With HISS, we obtain for Ca2Li3 in P-3m1 a DOS within ~0.2 eV of EF of 0.424 states/eV per atom. Calculations on Ru5Si3 in Pbam with DFT (r2SCAN) yield a N_4d(EF) of Ru in states/(eV·Ru atom) of 0.89 and a N_3p(EF) of Si in states/(eV·Si atom) of 0.14. With DFT (r2SCAN), we obtain for La3NiRu in Pmmn a mass density of 7.34 g cm⁻³. With DFT (LDA), we obtain for KTaO3 in Cmmm a theoretical Eg (direct) of 2.733 eV. Experiment gives KTaO3 (Pm-3m) a smallest direct gap of 4.15 eV (295 K, spectroscopic ellipsometry). Calculations on BaCu2S2 in Pnma with DFT (r2SCAN) yield a strongest IR peak position of 204 cm-1, an absolute infrared intensity of the most intense band of 392 km/mol, a summed IR intensity ΣI_IR of 1213 km/mol and a maximum polar-mode LO frequency ωLO of 278 cm-1. Calculations on p-type carriers in ScTaS4 in P2/m with r2SCAN + spin-orbit coupling (remark: The undoped crystal's own electrons and holes change the coefficient by 10 μV/K or more up to 10¹⁸ per cm³ at 300 K, up to 10¹⁹ at 600 K and up to 10²⁰ at 900 K, and the second set's often at heavier doping and lower temperature too. Those values, of which some even have their sign reversed, hang on the gap, and on giving electrons and holes the same relaxation time. r2SCAN usually makes a gap too narrow. HSE06 gives these bands a gap of 0.70 eV) yield a Seebeck coefficient S at T = 600 K and doping concentration 1e+18 cm⁻³ of -48 μV/K, a Seebeck coefficient S at T = 600 K and doping concentration 1e+19 cm⁻³ of 183 μV/K, a Seebeck coefficient S at T = 600 K and doping concentration 1e+20 cm⁻³ of 249 μV/K and a Seebeck coefficient S at T = 600 K and doping concentration 1e+21 cm⁻³ of 92 μV/K. With DFT (r2SCAN), we obtain for HfMnSn2 in C2/m a mass density of 8.75 g cm⁻³, a formation energy ΔEcp relative to the most competing phases of 106 meV atom⁻¹, an E_coh of 4.14 eV/atom and an electronic density of states at the Fermi level N(EF) of 0.55 per eV per atom. Calculations on Hf2ZnAl3 in R-3m with HISS yield a minimum optical phonon frequency ω_min at the Γ point (imaginary modes negative) of 124.7 cm-1. Calculations on Ag5Se3 in P-1 with hybrid DFT (HSE06) yield a theoretical bandgap of 0.0 eV. Calculations on D019 Fe3Sn in P6_3/mmc with HSE12s (remark: doubtful: the cells may be in different spin or electronic states, so their differences needn't come from the stated change) yield a minimum optical phonon frequency ω_min at the Γ point (imaginary modes negative) of 50.54 cm-1. Calculations on CoV2Se4 in C2/m with DFT (r2SCAN) (remark: the magnetic order is undecided) yield a highest magnetic moment on any atom of 2.27 Bohr magnetons, a magnetization of 0.00 T and a magnetic energy difference ΔE = E_other − EFM (lowest-energy other order) of -11 meV per magnetic atom. Calculations on PdSb2 in Pa-3 with r2SCAN with the coupling to phonons yield a r2SCAN Sommerfeld coefficient of 2.69 mJ/(mol K²). Calculations on Chevrel-phase NdMo6S8 with DFT (r2SCAN) yield an E_f of -1.1 eV/atom. Calculations on CaLi4Sb2 in R-3m with DFT (r2SCAN) yield a mean atomic volume of 22 Å³/atom. Calculations on Li2GaVO4 in I-4 with DFT (r2SCAN) yield an E_f of -2.3 eV/atom. With r2SCAN+rVV10, we obtain for AgCuPSe4 in I-4 (remark: metallic, and in good metals electrons carry most of the heat) a bulk modulus divided by modulus of rigidity of 5.17, a longitudinal acoustic velocity of 2.92 km s⁻¹, a transverse speed of sound of 1.15 km s⁻¹, an average sound velocity of 1.30 km s⁻¹, a Debye temperature of 134 K and a κph,min of 0.35 W/(m·K). Calculations on LaCoSb3 in Pbcm with DFT (r2SCAN) yield a density of states at the Fermi energy of 0.40 per eV per atom. Calculations on the Ca2VO4(0 1 0) surface in Pbam (9.2 Å thick film) with DFT (r2SCAN) yield a largest local spin magnetic moment μ_spin of 0.852 Bohr magnetons. Calculations on SrScPuO6 in P-31c with DFT (r2SCAN) yield an electron DOS mass mde of 13 m_0, an effective density of states for electrons at T = 300 K of 1.2e+21 per cm³, a CB1–CB2 separation within the CBM spin channel of 0.00 eV, an energy separation to the opposite-spin conduction band minimum of 0.15 eV, an effective mass of a hole (m*h) of 3.9 m_0 and a density-of-states mass md* for holes of 2.5 m_0. With r2SCAN+U+rVV10, we obtain for Cs2SnVCl6 in Fm-3m an electron DOS mass mde of 4.9 m_0, an effective density of states for electrons at T = 300 K of 2.8e+20 per cm³, a CB1–CB2 separation within the CBM spin channel of 0.00 eV, an effective mass of a hole (m*h) of 19 m_0, a density-of-states mass md* for holes of 20 m_0 and an effective density of states in the valence band at 300 K of 2.2e+21 per cm³. With DFT-PBEsol, we obtain for PdNi3Au3In3 in P3m1 ((0001)-plane biaxial strain: -0.8%) a theoretical bandgap of 0.0 eV. Calculations on TlPbAlF6 in Imma with hybrid DFT (HSE06) yield a theoretical bandgap of 5.6 eV. With hybrid DFT (HSE06), we obtain for CoNi3Cu6 in C2 a DOS within ~0.4 eV of EF of 0.258 states/eV per atom, a degree of spin polarisation around EF of -14.93 % and a largest local spin magnetic moment μ_spin of 2.169 Bohr magnetons. With r2SCAN+rVV10, we obtain for PtRh2Te6 in P-31m an interband contribution to ε2 at 3 eV of 13 and an interband contribution to ε2 at 5 eV of 5.6.